First-principles data

perovskite YRuO₃ by r2SCAN+rVV10 -> mean density of states in a window of roughly ±0.4 eV centred on E_F 0.366 states/eV per atom, spin polarisation in the vicinity of the Fermi level -74.16 %, maximum spin magnetic moment on a single atom 0.773 μB; vs expt.: ordered moment 0.33 μB (for Ru, 1.7 K, neutron powder diffraction)
La4Bi3Te (Cmmm) by DFT (PBEsol) -> mean density of states in a window of roughly ±0.4 eV centred on E_F 0.357 states/eV per atom, total energy with respect to the I4/mmm-ordered phase 2.347 meV atom⁻¹